We ran a dielectric-dependent hybrid+SOC on β-Al0.5Ga1.5O3/β-Al1.5In0.25Ga0.25O3 on β-Al1.5In0.25Ga0.25O3(−201) (remark: this method failed a lab check: barrier for holes) and found that its valence-band edge of β-Al₀.₅Ga₁.₅O₃ above that of β-Al₁.₅In₀.₂₅Ga₀.₂₅O₃ is 0.096 eV.

We ran r2SCAN+rVV10 on Ag1 C2 N3 (space group Pnma, no. 62) and found that its formation energy is 0.4 eV/atom.

When Al1 Hf1 Pt1 Rh1 (space group I4̄m2, no. 119) is calculated with r2SCAN meta-GGA, the lightness in the CIE L*a*b* color space is 79, the CIE 1976 a* coordinate is -4, the color parameter b* is 4 and the chroma (C*_ab) is 5.

When Hg1 S4 Te1 Zn4 (space group R3m, no. 160) is calculated with r2SCAN meta-GGA, the hole effective mass (harmonic mean over directions) is 0.294 m_e.

We ran PET-OMat-S (machine-learned potential) on In1 Ir1 Y1 (space group C2/m, no. 12) (remark: doubtful: it relaxed to a cell whose proportions differ from the given one's by over 8%) and found that its formation energy is -0.6 eV/atom.

When Ir1 Nb2 Si2 (space group P4/mbm, no. 127) is calculated with r2SCAN meta-GGA, the principal EFG component V_zz at the Nb site is -5.32 ×10²¹ V/m², the quadrupole asymmetry parameter for niobium is 0.62, the size of the Nb NMR quadrupolar coupling C_Q is 41.2 MHz and the highest zero-field quadrupole resonance frequency of the Nb nuclei is 6.64 MHz.

We ran HSE06 hybrid DFT on CuGa2S4 (space group P-42m) and found that its calculated E_gap is 0.0 eV.

When Ba1 Ni1 O6 Te1 (space group P312, no. 149) is calculated with r2SCAN+U, the ratio of bulk modulus to shear modulus is 2.22, the longitudinal sound velocity is 5.60 km s⁻¹, the transverse acoustic velocity is 2.97 km s⁻¹, the mean sound speed is 3.32 km s⁻¹, the Debye characteristic temperature is 407 K and the minimum lattice thermal conductivity is 1.1 W m-1 K-1.

We ran r2SCAN meta-GGA on Ir1 Mo6 N2 Ni3 (space group P2₁, no. 4) and found that its shortest Mo–N bond length is 2.07 Å, its smallest nickel–nickel separation d_min is 2.44 Å and its shortest Ni–Ir bond length is 2.52 Å.

When Cs6 Te14 Ti7 (space group R3̄, no. 148) is calculated with r2SCAN meta-GGA, the formation energy is -1.0 eV/atom.

We ran r2SCAN meta-GGA on Au1 Ca6 Ir1 (space group P3̄1c, no. 163) and found that its unscreened Drude plasma energy is 2.13 eV, its energy of the lowest plasmon mode is 10.23 eV, its −ε′/ε″ (633 nm) is 0.91, its α_s (opaque sample) is 37 %, its daylight transmittance of a 10 nm film is 50 % and its width of the hyperbolic region is 0.00 eV.

When F6 Sr1 V2 (space group P3̄1m, no. 162) is calculated with r2SCAN+U, the mean phonon frequency ⟨ω⟩ for Sr atoms is 138 1/cm, the mean phonon frequency ⟨ω⟩ for V atoms is 258 1/cm and the mean phonon frequency ⟨ω⟩ for F atoms is 276 1/cm.

When v_Bi in Bi3 In1 Se6 (space group R3m, no. 160) (Wyckoff position 3a at (0, 0, 0), chemical potentials most favourable to the defect) is calculated with r2SCAN+rVV10 with HSE06 band edges, the defect formation energy ΔH_D,q (q = +1, E_F = E_V) is 0.78 eV, the defect formation energy ΔH_D,q (q = 0, E_F = E_V) is 1.74 eV, the defect formation energy ΔH_D,q (q = -1, E_F = E_V) is 1.89 eV and the defect formation energy ΔH_D,q (q = -3, E_F = E_V) is 2.15 eV.

We ran MACE-MPA-0 (machine-learned potential) on GaAl3P3As (space group Amm2) and found that its cell volume per atom is 21 Å^3/atom.

When v_Cu in Cu1 Ge1 La3 S7 (space group P6₃, no. 173) is calculated with DD-RSH-CAM, the (+/-) transition level above the valence band is 0.69 eV and the (+/-) transition level below the conduction band is 2.37 eV.

When Al1 Cu2 Hf1 (space group Fm3̄m, no. 225) (keeping the TiCu₂Al lattice) is calculated with DFT (PBEsol), the lowest optical-branch frequency at the BZ center (negative for an imaginary mode) is 170.0 1/cm, the e-ph coupling constant is 0.297 and the electron mean free path (EMFP) at 300 K is 9.922 nm.

When amorphous In49W19Sn18Zn14 oxide is calculated with r2SCAN+rVV10 (remark: a learned potential made the glass; this method failed its lab check; its conductivities tend to be low), the 100 K thermal conductivity by the Allen-Feldman (AF) method is 0.402 W m-1 K-1, the 150 K thermal conductivity by the Allen-Feldman (AF) method is 0.520 W m-1 K-1, the 200 K thermal conductivity by the Allen-Feldman (AF) method is 0.600 W m-1 K-1, the 250 K thermal conductivity by the Allen-Feldman (AF) method is 0.656 W m-1 K-1, the 400 K thermal conductivity by the Allen-Feldman (AF) method is 0.744 W m-1 K-1 and the 500 K thermal conductivity by the Allen-Feldman (AF) method is 0.771 W m-1 K-1.

When C14H18Br2N2S2 (space group P-1) is calculated with r2SCAN+rVV10, the electron DOS effective mass is 3.7 m_e, the effective conduction band density of states (300 K) is 1.8e+20 cm^-3, the spacing of the two lowest CBs is 1.55 eV, the m_h* is 3.9 m_e, the valence band DOS mass is 7.3 m_e and the 300 K effective density of valence-band states N_V is 4.9e+20 cm^-3.

We ran r2SCAN+rVV10 on Cu1 Ga1 Te4 Zn2 (space group I4̄2m, no. 121) and found that its phonon contribution to the Helmholtz free energy (T = 50 K) is 23 meV per atom, its phonon contribution to the Helmholtz free energy (T = 100 K) is 17 meV per atom, its phonon contribution to the Helmholtz free energy (T = 200 K) is -8 meV per atom, its phonon contribution to the Helmholtz free energy (T = 298 K) is -44 meV per atom, its phonon contribution to the Helmholtz free energy (T = 600 K) is -199 meV per atom and its phonon contribution to the Helmholtz free energy (T = 1000 K) is -465 meV per atom.

When Mn1 Se1 Te1 (space group P3m1, no. 156) is calculated with r2SCAN+rVV10, the stiffness matrix element C11 is 84.7 GPa, the stiffness matrix element C12 is 27.8 GPa, the stiffness matrix element C13 is 27.6 GPa, the stiffness matrix element C33 is 38.6 GPa, the stiffness matrix element C44 is 11.9 GPa and the stiffness matrix element C14 is -7.2 GPa.

We ran r2SCAN meta-GGA on In1 Ti6 V1 (space group R3̄m, no. 166) and found that its ε_2^inter(3 eV) is 17 and its ε_2^inter(5 eV) is 6.8.

We ran r2SCAN meta-GGA on a (010)-oriented film of Mo2 Rh1 Ta3 (approximately 13 Å thick, {110} in cubic notation, with tungsten replacing the outermost molybdenum) and found that its N(E) within ~0.2 eV of E_F is 0.744 states/eV per atom.

We ran DFT-LDA on B1 Fe1 (space group Pnma, no. 62) (AFM ↑↑↓↓) and found that its maximum site-projected spin moment is 0.008 Bohr magnetons. When B1 Fe1 (Pnma) is measured, the ordered moment is 1.1 μB (for Fe, 4 K, magnetisation).

We ran r2SCAN+rVV10 with HSE06 band edges on wurtzite-stannite Cu₂ZnSiS₄(010) on top of rock-salt MgO(100) and found that its valence-band edge of Cu₂ZnSiS₄ above that of MgO is 0.405 eV and its conduction-band edge of Cu₂ZnSiS₄ above that of MgO is -3.59 eV.